Calculated properties

Compound	Space group	Method	Result	expt.
Ba2MnPt3Sb4	P-4m2	r2SCAN+rVV10	Fermi-level DOS projected onto Ba 5d orbitals (per eV per Ba atom) 0.26; Fermi-level DOS projected onto Mn 3d orbitals (per eV per Mn atom) 0.35; Fermi-level DOS projected onto Pt 5d orbitals (per eV per Pt atom) 0.30; Fermi-level DOS projected onto Sb 5s orbitals (per eV per Sb atom) 0.039; Fermi-level DOS projected onto Sb 5p orbitals (per eV per Sb atom) 0.36	-
Ca3Ga9Al2	Immm	r2SCAN meta-GGA	DOS(EF) 0.32 per eV per atom	-
FeNiPt2	P4/mmm	DFT (PBEsol)	a-axis resistivity at 300 K 4.1 uOhm cm; resistivity parallel to c at 300 K 4.4 uOhm cm	-
BaCO3	R32	MS-PBEl	V/N 17.6 A^3/atom	BaCO3 (Pnma): volume = 15.23 Å³/atom (298 K, diffraction)